{"formula": "Ti3V", "sg": "No. 225", "xc": "r2SCAN", "unscreened plasma frequency [eV]": 3.91, "v_F,rms [×10⁵ m/s]": 3.33, "ρ_0λ product [×10⁻¹⁶ Ω m²]": 11.5, "spin polarization of the current [%]": 3}
{"formula": "Ti6NiS2", "sg": "No. 189", "xc": "r2SCAN", "unscreened plasma frequency [eV]": 2.75, "v_F,rms [×10⁵ m/s]": 3.02, "ρ_0λ product [×10⁻¹⁶ Ω m²]": 20.4, "minimum unscreened plasma frequency [eV]": 1.32, "ω_p,max [eV]": 4.39, "resistivity × MFP along the best axis [×10⁻¹⁶ Ω m²]": 8.19}
{"formula": "Sc4Ni5Al", "sg": "No. 123", "xc": "r2SCAN", "unscreened plasma frequency [eV]": 5.08, "v_F,rms [×10⁵ m/s]": 4.94, "ρ_0λ product [×10⁻¹⁶ Ω m²]": 9.94, "minimum unscreened plasma frequency [eV]": 3.38, "ω_p,max [eV]": 5.74, "resistivity × MFP along the best axis [×10⁻¹⁶ Ω m²]": 8.22}
{"formula": "CaMg14Bi", "sg": "No. 38", "xc": "r2SCAN", "unscreened plasma frequency [eV]": 4.24, "v_F,rms [×10⁵ m/s]": 6.44, "ρ_0λ product [×10⁻¹⁶ Ω m²]": 19.0, "minimum unscreened plasma frequency [eV]": 3.78, "ω_p,max [eV]": 4.48, "resistivity × MFP along the best axis [×10⁻¹⁶ Ω m²]": 17.2}
{"formula": "Sc2Ga2Al3", "sg": "No. 12", "xc": "r2SCAN", "unscreened plasma frequency [eV]": 4.15, "v_F,rms [×10⁵ m/s]": 5.12, "ρ_0λ product [×10⁻¹⁶ Ω m²]": 15.5, "minimum unscreened plasma frequency [eV]": 3.45, "ω_p,max [eV]": 4.55, "resistivity × MFP along the best axis [×10⁻¹⁶ Ω m²]": 12.9}
{"formula": "Sc4Pd3Cu", "sg": "No. 123", "xc": "r2SCAN", "unscreened plasma frequency [eV]": 5.26, "v_F,rms [×10⁵ m/s]": 5.71, "ρ_0λ product [×10⁻¹⁶ Ω m²]": 10.6, "minimum unscreened plasma frequency [eV]": 3.62, "ω_p,max [eV]": 5.92, "resistivity × MFP along the best axis [×10⁻¹⁶ Ω m²]": 8.50}
{"formula": "Sr5Ge2Si", "sg": "No. 140", "xc": "r2SCAN", "unscreened plasma frequency [eV]": 1.18, "v_F,rms [×10⁵ m/s]": 2.47, "ρ_0λ product [×10⁻¹⁶ Ω m²]": 91.7, "minimum unscreened plasma frequency [eV]": 0.56, "ω_p,max [eV]": 1.40, "resistivity × MFP along the best axis [×10⁻¹⁶ Ω m²]": 64.8}
{"formula": "Sr2Au4SnGe3", "sg": "P-4m2", "xc": "r2SCAN", "unscreened plasma frequency [eV]": 4.98, "v_F,rms [×10⁵ m/s]": 7.77, "ρ_0λ product [×10⁻¹⁶ Ω m²]": 15.9, "minimum unscreened plasma frequency [eV]": 4.33, "ω_p,max [eV]": 5.27, "resistivity × MFP along the best axis [×10⁻¹⁶ Ω m²]": 14.0}
{"formula": "NiAl2", "sg": "No. 140", "xc": "r2SCAN", "unscreened plasma frequency [eV]": 6.73, "v_F,rms [×10⁵ m/s]": 8.22, "ρ_0λ product [×10⁻¹⁶ Ω m²]": 9.69, "minimum unscreened plasma frequency [eV]": 5.19, "ω_p,max [eV]": 7.37, "resistivity × MFP along the best axis [×10⁻¹⁶ Ω m²]": 8.17}
{"formula": "In", "sg": "No. 64", "observed": "In (I4/mmm): plasma energy 10.9 eV (unrestricted Drude plus two-Lorentz fit)", "xc": "r2SCAN", "unscreened plasma frequency [eV]": 4.94, "v_F,rms [×10⁵ m/s]": 10.8, "ρ_0λ product [×10⁻¹⁶ Ω m²]": 23.8, "minimum unscreened plasma frequency [eV]": 2.64, "ω_p,max [eV]": 6.81, "resistivity × MFP along the best axis [×10⁻¹⁶ Ω m²]": 13.3}
{"formula": "Sc2Zr", "sg": "Cmcm", "xc": "r2SCAN", "unscreened plasma frequency [eV]": 2.83, "v_F,rms [×10⁵ m/s]": 2.47, "ρ_0λ product [×10⁻¹⁶ Ω m²]": 16.2, "minimum unscreened plasma frequency [eV]": 2.09, "ω_p,max [eV]": 3.58, "resistivity × MFP along the best axis [×10⁻¹⁶ Ω m²]": 10.2}
{"formula": "ScPdIn5", "sg": "No. 123", "xc": "r2SCAN", "unscreened plasma frequency [eV]": 5.26, "v_F,rms [×10⁵ m/s]": 8.11, "ρ_0λ product [×10⁻¹⁶ Ω m²]": 15.1, "minimum unscreened plasma frequency [eV]": 3.75, "ω_p,max [eV]": 5.88, "resistivity × MFP along the best axis [×10⁻¹⁶ Ω m²]": 12.4}
{"formula": "Ca2Cu4GeSb3", "sg": "No. 115", "xc": "r2SCAN", "unscreened plasma frequency [eV]": 3.43, "v_F,rms [×10⁵ m/s]": 5.45, "ρ_0λ product [×10⁻¹⁶ Ω m²]": 24.5, "minimum unscreened plasma frequency [eV]": 2.19, "ω_p,max [eV]": 3.91, "resistivity × MFP along the best axis [×10⁻¹⁶ Ω m²]": 19.3}
{"formula": "Ba2PdPt4In3", "sg": "No. 115", "xc": "r2SCAN", "unscreened plasma frequency [eV]": 3.51, "v_F,rms [×10⁵ m/s]": 4.95, "ρ_0λ product [×10⁻¹⁶ Ω m²]": 21.1, "minimum unscreened plasma frequency [eV]": 2.18, "ω_p,max [eV]": 4.01, "resistivity × MFP along the best axis [×10⁻¹⁶ Ω m²]": 16.7}
{"formula": "Ta2NbZn", "sg": "No. 11", "xc": "r2SCAN", "unscreened plasma frequency [eV]": 4.17, "v_F,rms [×10⁵ m/s]": 3.64, "ρ_0λ product [×10⁻¹⁶ Ω m²]": 11.3, "minimum unscreened plasma frequency [eV]": 3.58, "ω_p,max [eV]": 4.71, "resistivity × MFP along the best axis [×10⁻¹⁶ Ω m²]": 8.72}
{"formula": "LaAg2Zn3", "sg": "No. 63", "xc": "r2SCAN", "unscreened plasma frequency [eV]": 4.12, "v_F,rms [×10⁵ m/s]": 4.87, "ρ_0λ product [×10⁻¹⁶ Ω m²]": 15.3, "minimum unscreened plasma frequency [eV]": 3.98, "ω_p,max [eV]": 4.27, "resistivity × MFP along the best axis [×10⁻¹⁶ Ω m²]": 13.9}
{"formula": "Sc2GeAs", "sg": "R-3m", "xc": "r2SCAN", "unscreened plasma frequency [eV]": 4.37, "v_F,rms [×10⁵ m/s]": 5.96, "ρ_0λ product [×10⁻¹⁶ Ω m²]": 16.3, "minimum unscreened plasma frequency [eV]": 2.68, "ω_p,max [eV]": 5.00, "resistivity × MFP along the best axis [×10⁻¹⁶ Ω m²]": 12.2}
{"formula": "Ca5Pd6Si6", "sg": "No. 229", "xc": "r2SCAN", "unscreened plasma frequency [eV]": 3.80, "v_F,rms [×10⁵ m/s]": 5.79, "ρ_0λ product [×10⁻¹⁶ Ω m²]": 21.2}
{"formula": "Ba8PdSn2", "sg": "C2/m", "xc": "r2SCAN", "unscreened plasma frequency [eV]": 1.17, "v_F,rms [×10⁵ m/s]": 1.87, "ρ_0λ product [×10⁻¹⁶ Ω m²]": 72.6, "minimum unscreened plasma frequency [eV]": 1.07, "ω_p,max [eV]": 1.31, "resistivity × MFP along the best axis [×10⁻¹⁶ Ω m²]": 63.1}
{"formula": "Sc6Ru5Ge", "sg": "No. 71", "xc": "r2SCAN", "unscreened plasma frequency [eV]": 3.93, "v_F,rms [×10⁵ m/s]": 5.65, "ρ_0λ product [×10⁻¹⁶ Ω m²]": 18.9, "minimum unscreened plasma frequency [eV]": 2.78, "ω_p,max [eV]": 5.25, "resistivity × MFP along the best axis [×10⁻¹⁶ Ω m²]": 11.4}
{"formula": "Y2ScRhPd2Sn3", "sg": "No. 38", "xc": "r2SCAN", "unscreened plasma frequency [eV]": 3.08, "v_F,rms [×10⁵ m/s]": 4.46, "ρ_0λ product [×10⁻¹⁶ Ω m²]": 24.1, "minimum unscreened plasma frequency [eV]": 1.84, "ω_p,max [eV]": 4.64, "resistivity × MFP along the best axis [×10⁻¹⁶ Ω m²]": 11.4}
{"formula": "Cm3P2S", "sg": "No. 71", "xc": "r2SCAN", "unscreened plasma frequency [eV]": 3.18, "v_F,rms [×10⁵ m/s]": 5.87, "ρ_0λ product [×10⁻¹⁶ Ω m²]": 29.4, "minimum unscreened plasma frequency [eV]": 2.36, "ω_p,max [eV]": 3.59, "resistivity × MFP along the best axis [×10⁻¹⁶ Ω m²]": 23.5}
{"formula": "La2Rh4ZnSi3", "sg": "No. 115", "xc": "r2SCAN", "unscreened plasma frequency [eV]": 3.65, "v_F,rms [×10⁵ m/s]": 3.67, "ρ_0λ product [×10⁻¹⁶ Ω m²]": 15.1, "minimum unscreened plasma frequency [eV]": 2.32, "ω_p,max [eV]": 4.16, "resistivity × MFP along the best axis [×10⁻¹⁶ Ω m²]": 11.8}
{"formula": "InWO2", "sg": "No. 12", "xc": "r2SCAN+U", "unscreened plasma frequency [eV]": 2.78, "v_F,rms [×10⁵ m/s]": 4.93, "ρ_0λ product [×10⁻¹⁶ Ω m²]": 36.5, "minimum unscreened plasma frequency [eV]": 1.26, "ω_p,max [eV]": 3.50, "resistivity × MFP along the best axis [×10⁻¹⁶ Ω m²]": 26.1}